Computed values

1. Ca4P2O(001) [I4/mmm]/Ge(100) [Fd-3m] interface: r²SCAN+rVV10 work of separation W_sep 1.04 J/m², shortest nearest-neighbour distance across the interface 2.44 Å, dipole-induced potential shift at the interface -1.87 eV
2. Ba6Sb2AsN (space group P21/c): r²SCAN+rVV10 effective mass of holes along c* 0.70 m_e, b-axis hole effective mass 1.3 m_e, m_h* (∥ a) 1.6 m_e
3. K2NaPaTe4 (space group P2/m): r²SCAN+rVV10 mean Bader charge on potassium atoms 0.79 e, mean Bader charge on sodium atoms 0.85 e, mean Bader charge on protactinium atoms 1.94 e, mean Bader charge on tellurium atoms -1.09 e
4. NbRu(101) [P4/mmm]/Gd2O3(110) [Ia-3] interface: r²SCAN+rVV10 (remark: this method failed a lab check: work of separation) work of separation W_sep 1.89 J/m²
5. In0.625Al0.375As0.75P0.25/InP interface on a (001) InP substrate: HSE06+SOC conduction band offset (second layer relative to the first layer) -0.159 eV, valence band offset (first layer relative to the second layer) 0.175 eV, computed bandgap of the first layer 1.369 eV, computed bandgap of the second layer 1.384 eV
6. Ca3Ag3PSb2 (space group P-62m): PBEsol atomic volume 22 A^3/atom
7. In4Se3S (space group P63mc), Cl substituting for S, 1 in 6: r²SCAN+D3(BJ) length of lattice vector a 3.998 Å, length of lattice vector c 33.46 Å, average of the 3 shortest interatomic distances from the doping site 2.732 Å, change in cell volume per atom 0.509 %
8. WGe2 (space group I4/mmm): HSE06 minimum optical phonon frequency ω_min at the Γ point (imaginary modes negative) 168.0 1/cm
9. TiAl3-type TaPd3: PBE+D3 ΔE_f -0.5 eV per atom; vs experimental value: formation enthalpy = -144.4 kJ/mol (direct synthesis calorimetry at 1473 K)
10. tungsten oxide (WO3) (space group P21/c): r2SCAN electron mass parallel to the c-axis 0.26 m_e, conduction-band effective mass along b 0.34 m_e
11. amorphous B48N44H8 at 2.924 g/cm³: r²SCAN+rVV10 (remark: a learned potential made the glass) electronic dielectric constant ε_el 5.13, ε_static 8.74
12. TaVGeC (space group P63mc): r2SCAN (remark: metallic, and in good metals electrons carry most of the heat) K/G 1.92, v_l 5.88 km s⁻¹, v_t 3.26 km s⁻¹, average sound velocity 3.63 km s⁻¹, Debye temperature θ_D 460 K, minimum lattice thermal conductivity 1.2 W/mK
13. ordered ZnSe0.125Te0.875 (space group P3m1): LDA computed direct band gap 0.723 eV
14. ordered Hf0.5Zr0.5Ir3 (space group P4/mmm): r2SCAN mean Bader basin volume V_Bader of Hf 10.8 Å³, mean Bader basin volume V_Bader of Zr 10.9 Å³, mean Bader basin volume V_Bader of Ir 16.9 Å³
15. KZnSb (space group P63/mmc), (11-20) surface, 6.7 Å film: r2SCAN surface energy per unit area 0.5 J/m²
16. cesium bismuth manganese chloride (Cs4Bi2MnCl12) (space group R-3m): r²SCAN+U+rVV10 shifted to the HSE06 gap photon energy at which the direct absorption coefficient reaches 1 μm⁻¹ 4.26 eV, computed absorption onset relative to the band gap 0.36 eV, photon energy at which the direct absorption coefficient reaches 10 μm⁻¹ 4.66 eV, absorption coefficient at 589 nm from direct transitions 0.00 per μm, η_max of an ideal 0.5 μm thick solar cell (direct transitions only) 0.0 %